Computed values

* orthorhombic CoFe2Si [Pmmm, orthorhombic]: DFT (r2SCAN) ΔE_hull 76 meV per atom, crystal binding energy relative to isolated atoms 4.93 eV/atom, electronic DOS g(EF) 0.54 per eV per atom, Sommerfeld parameter γ from the bare DOS at EF 5.04 mJ/(mol K²), density ρ 7.52 g/cm3
* orthorhombic Ga2Ge2Y5 [Cmce, orthorhombic]: DFT (r2SCAN) ΔE_hull 44 meV per atom, crystal binding energy relative to isolated atoms 4.61 eV/atom, electronic DOS g(EF) 0.63 per eV per atom, Sommerfeld parameter γ from the bare DOS at EF 13.41 mJ/(mol K²), density ρ 5.44 g/cm3
* VSn2S4Se2 [C2/m], sheet, 1 layer: PBEsol+DMFT γ 41.166 mJ/(mol K²)
* hcp hafnium [P63/mmc, hexagonal]: DFT (r2SCAN) superconducting energy gap 0.029 meV, λL 54 nm, coherence length 2600 nm, renormalized Sommerfeld coefficient γ0(1 + λep) 2.0 mJ/(K² mol of formula units), Fermi-level density of states g(EF) summed over spin 0.60 per eV per atom, unscreened plasma energy ħω_pl 4.3 eV; vs measured: Sommerfeld coefficient = 2.15 mJ/(mol K²)
* tetragonal InPt2SiSr [P4/nmm, tetragonal]: DFT (r2SCAN) ΔE_hull 0.0 meV per atom, crystal binding energy relative to isolated atoms 4.99 eV/atom, electronic DOS g(EF) 0.50 per eV per atom, Sommerfeld parameter γ from the bare DOS at EF 5.90 mJ/(mol K²), density ρ 10.07 g/cm3, formation energy per atom including spin-orbit coupling -0.919 eV/atom
* monoclinic BCuS2 [P21, monoclinic]: PET-OMAD-S (machine-learned potential) lowest zone-center optical phonon frequency (negative if imaginary) 93.83 cm-1, directionally averaged linear coefficient of thermal expansion (CTE) at 300 K 15.02 ×10⁻⁶ K⁻¹, Grüneisen γ(300 K) 1.429, Cp at 300 K 80.64 J/(mol K), 298.15 K entropy 91.60 J/(mol K)
* hexagonal Hf4InN3 [P63/mmc, hexagonal]: DFT (r2SCAN) ΔE_hull 6 meV per atom, crystal binding energy relative to isolated atoms 6.80 eV/atom, electronic DOS g(EF) 0.22 per eV per atom, Sommerfeld parameter γ from the bare DOS at EF 4.16 mJ/(mol K²), density ρ 12.79 g/cm3, formation energy per atom including spin-orbit coupling -1.519 eV/atom
* cubic BiOSr3 [Pm-3m, cubic]: DFT (r2SCAN) lowest zone-center optical phonon frequency (negative if imaginary) 77.16 cm-1, directionally averaged linear coefficient of thermal expansion (CTE) at 300 K 21.01 ×10⁻⁶ K⁻¹, Grüneisen γ(300 K) 1.792, Cp at 300 K 125.55 J/(mol K), 298.15 K entropy 211.85 J/(mol K)